DFT results

Task: estimate the r2SCAN result for 1T-palladium ditelluride (+1.6% biaxial strain in the (0001) plane).
Answer: lowest optical phonon at the zone centre (negative if imaginary) 65.76 cm⁻¹, resistivity from phonons at 300 K (in the basal plane) 23.80 μΩ cm, resistivity from phonons at 300 K (along c) 28.96 μΩ cm, electron-phonon coupling constant λ 0.584 and electrons' mean free path at 300 K 6.282 nm
In experiments on unstrained PdTe2 (CdI2 type, P-3m1), the resistivity is 60 μΩ cm (ceramic, 300 K, electrical resistivity). In experiments on unstrained PdTe2 (P-3m1), the electron–phonon coupling constant is 0.59 (polycrystal, by McMillan's formula, McMillan formula with mu* = 0.13). In experiments on unstrained PdTe2 (hexagonal layered P-3m1), the resistivity is 24 μΩ cm (single crystal, in the basal plane, 300 K, four-probe electrical resistivity).

Q: What does phonons alone in PBEsol, at 300 K give for orthorhombic H4Pd5Sc [Cmmm]?
A: The mean free path of electrons at 300 K is 7.5 nm.

Task: estimate the r²SCAN, from the Fermi surface result for orthorhombic AlCaPd [Cmcm].
Answer: mean plasma frequency 5.11 eV

Q: What does r2SCAN give for orthorhombic BaNi2Pr [Pmmn] (no spin)?
A: The density is 5.92 g/cm³ and the states at Fermi level is 0.826 per eV per atom.